{"compound": "tetragonal GaN", "space_group": "P4_2/mnm, tetragonal", "method": "r²SCAN", "formation energy from the elements [eV/atom]": -0.60, "expt.": "GaN (P63mc): formation enthalpy = -160 kJ/mol (298 K, thermochemical tables)"}
{"compound": "1T-TaS2", "method": "r2SCAN+rVV10", "DOS(E_F) [per eV per atom]": 0.49}
{"compound": "ZnAlON", "space_group": "Pmc21", "method": "r²SCAN", "energy above the convex hull [meV atom⁻¹]": 0.0, "cohesive energy (E_coh) [eV/atom]": 4.87, "volumetric mass density [g/cm³]": 4.61}
{"compound": "rhombohedral CaMgPd4Sn2", "space_group": "R-3m, rhombohedral", "method": "r²SCAN", "average volume of calcium atoms by Bader partitioning [Å3]": 12.8, "average volume of magnesium atoms by Bader partitioning [Å3]": 5.4, "average volume of palladium atoms by Bader partitioning [Å3]": 21.8, "average volume of tin atoms by Bader partitioning [Å3]": 20.7}
{"compound": "orthorhombic Mg3WN4", "space_group": "Pmn2_1, orthorhombic", "method": "G0W0 with the Bethe-Salpeter equation (from r2SCAN)", "energy of the lowest-lying direct excitonic state at the G₀W₀+BSE level [eV]": 4.43, "binding energy E_b of the lowest singlet exciton (G₀W₀ bands) [eV]": 1.054}
{"compound": "rhombohedral ScGaRh2O6", "space_group": "R3, rhombohedral", "method": "r²SCAN", "modulus of rigidity (G) [GPa]": 75, "Young's modulus [GPa]": 201}
{"compound": "Sr2SnO4", "space_group": "Cmce", "system": "-3% biaxial strain in the (100) plane", "method": "MACE-MPA-0+D3(BJ) (machine-learned potential)", "remark": "without LO-TO splitting", "highest Γ-point phonon frequency [cm⁻¹]": 768}
{"compound": "tetragonal V5MoAl2", "space_group": "P-4m2, tetragonal", "method": "r²SCAN", "principal component of the electric field gradient at the molybdenum site [×10²¹ V/m²]": 19.0, "electric field gradient asymmetry η at the molybdenum nucleus": 0.00, "unsigned quadrupole coupling constant (QCC) of Mo [MHz]": 10.1, "highest Mo NQR frequency [MHz]": 3.03, "principal component of the electric field gradient at the aluminum site [×10²¹ V/m²]": 0.08, "electric field gradient asymmetry η at the aluminum nucleus": 0.47}
{"compound": "Sc3Ir4Zn", "space_group": "Im-3m", "method": "r²SCAN", "modulus of rigidity (G) [GPa]": 82, "Young's modulus [GPa]": 215}
{"compound": "monoclinic HoMo2SbO9", "space_group": "C2/c, monoclinic", "method": "r2SCAN shifted to the HSE06 gap", "RI (long-wavelength limit)": 2.05, "high-frequency dielectric constant": 4.20, "optical constant n at 589 nm": 2.11, "birefringence in the long-wavelength limit": 0.036, "Δn(589 nm)": 0.042, "Abbe number V_d": 24}
{"compound": "Ca4In2Ga", "space_group": "R-3m", "method": "r²SCAN", "occupation n_4p per Ga atom": 2.5, "normalized first moment of the occupied Ga 4p projected density of states about E_F [eV]": -1.61}
{"compound": "tetragonal Ag2ZnSiTe4", "space_group": "I-4, tetragonal", "method": "r2SCAN+rVV10", "modulus of rigidity (G) [GPa]": 17, "Young's modulus [GPa]": 46}
{"compound": "orthorhombic CdSiPBi", "space_group": "I2_12_12_1, orthorhombic", "method": "PET-OMat-S (machine-learned potential)", "Debye temperature from elastic constants [K]": 206.7}
{"compound": "orthorhombic Ag9Li", "space_group": "Pmmm, orthorhombic", "method": "GFN1-xTB (tight binding)", "lowest Γ-point phonon frequency excluding acoustic modes (imaginary reported as negative) [cm⁻¹]": 23.35}
{"compound": "triclinic Tl2Cu2AuBr6", "space_group": "P-1, triclinic", "method": "r2SCAN+rVV10", "splitting between the top valence band and the next same-spin band [eV]": 0.08}
{"compound": "C15 ZrMo2", "space_group": "Fd-3m, cubic", "method": "r²SCAN", "elastic tensor component C11 [GPa]": 266, "elastic tensor component C12 [GPa]": 161, "elastic tensor component C44 [GPa]": 66.6}
{"compound": "tetragonal CaCo2Ge2", "space_group": "I4/mmm, tetragonal", "system": "dilute solid solution of arsenic", "method": "r²SCAN", "remark": "it replaces Ge", "solution enthalpy at the solid solubility limit [eV]": 0.35, "solute relaxation volume [Å³ per solute atom]": -0.7}
{"compound": "monoclinic Cu2Nb4O11", "space_group": "Cc, monoclinic", "method": "r²SCAN", "volumetric mass density [g/cm³]": 5.31, "signed distance to the hull of all other phases (positive above) [meV atom⁻¹]": 41, "cohesive energy (E_coh) [eV/atom]": 6.24}
{"compound": "trigonal CaLaRh", "space_group": "P3m1, trigonal", "method": "r2SCAN+rVV10", "cell volume per atom [Å3/atom]": 31.8}
{"compound": "monoclinic Na2CrVSe4", "space_group": "P2/m, monoclinic", "method": "r²SCAN", "mean combined spin moment of each Cr atom and the polarization it induces [μ_B]": 3, "mean combined spin moment of each V atom and the polarization it induces [μ_B]": 2}
{"compound": "CaO3", "space_group": "Aea2", "method": "r²SCAN", "remark": "signs depend on the cell's orientation", "piezoelectric strain constant d15 [pC/N]": 6.9, "piezoelectric strain constant d24 [pC/N]": 11.9, "piezoelectric strain constant d31 [pC/N]": 4.1, "piezoelectric strain constant d32 [pC/N]": 8.3, "piezoelectric strain constant d33 [pC/N]": -13.0}
{"compound": "orthorhombic CaAuGa", "space_group": "Pnma, orthorhombic", "system": "neutral V_{Ga} center, Ga-rich limit", "method": "r²SCAN", "formation energy [eV]": 1.27}
{"compound": "ThNBr", "space_group": "P4/nmm", "system": "N vacancy", "method": "DD-RSH-CAM", "remark": "further charges may be stable", "triple donor level (+3/+2) above E_v [eV]": 1.50, "triple donor level (+3/+2) below E_c [eV]": 2.65, "double donor level (+2/+1) above E_v [eV]": 2.33, "double donor level (+2/+1) below E_c [eV]": 1.82}
{"compound": "rhombohedral Cs3Y2Br9", "space_group": "R-3c, rhombohedral", "method": "r2SCAN and r2SCAN+rVV10", "high-frequency dielectric constant": 3.12, "lattice contribution to the permittivity ε_latt": 3.78, "index of refraction (n)": 1.77, "birefringence Δn": 0.005, "reflectance in the transparent region below the gap": 0.077, "electronic polarizability α_e [Å³ per formula unit]": 49.9}
{"compound": "NbRuRhZn", "space_group": "F-43m", "method": "r²SCAN", "occupation n_4d per Nb atom": 4.1, "normalized first moment of the occupied Nb 4d projected density of states about E_F [eV]": -3.53, "occupation n_4d per Ru atom": 7.5, "normalized first moment of the occupied Ru 4d projected density of states about E_F [eV]": -2.75, "occupation n_4d per Rh atom": 8.3, "normalized first moment of the occupied Rh 4d projected density of states about E_F [eV]": -3.45}
{"compound": "α-AgSbS2", "space_group": "C2/c, monoclinic", "system": "electrons in the conduction band", "method": "HSE06 + SOC", "max. power factor/τ (T = 300 K) [×10¹⁰ W/(m K² s)]": 8.3, "max. power factor/τ (T = 600 K) [×10¹⁰ W/(m K² s)]": 17, "max. power factor/τ (T = 900 K) [×10¹⁰ W/(m K² s)]": 23}
{"compound": "Nb7Mo4ReO32", "space_group": "P1", "method": "HSE06", "calculated E_g^SOC [eV]": 1.24}
{"compound": "rhombohedral Cd2In2O5", "space_group": "R3m, rhombohedral", "method": "PBEsol", "elastic tensor component C44 [GPa]": 22.60, "polycrystalline Poisson's ratio ν (Hill average)": 0.405, "longitudinal sound velocity v_l (polycrystalline) [km s⁻¹]": 4.974, "transverse sound velocity v_t of the polycrystalline aggregate [km s⁻¹]": 1.987, "Debye temperature from elastic constants [K]": 274.1}
{"compound": "Y on GaP(001)", "method": "r²SCAN", "interface energy [J m-2]": -3.40}
{"compound": "hexagonal TaZn2(10-10) surface", "space_group": "P6_3/mmc, hexagonal", "system": "terminated by 2 Zn, with 2 Zn and Ta2Zn beneath and, on the other side, terminated by 2 Zn, with Ta2Zn beneath", "method": "r²SCAN", "surface energy averaged over both terminations [J m-2]": 2.19, "mean direction-averaged surface stress (tensile positive) [N/m]": 2.2}
{"compound": "tetragonal Ag2MgSiO4", "space_group": "I-4, tetragonal", "system": "pressurized to 2 GPa", "method": "optB88-vdW", "remark": "doubtful", "harmonic mean of the directional hole effective masses [mₑ]": 2.398}
{"compound": "In0.4375Ga0.5625As0.9375Sb0.0625/Hg0.0625Cd0.9375S0.8125Se0.0625Te0.125 (substrate: InP(110))", "method": "HSE06 + SOC", "remark": "this method failed a lab check: barrier for electrons", "conduction band offset E_c(second layer) − E_c(first layer) [eV]": 0.057}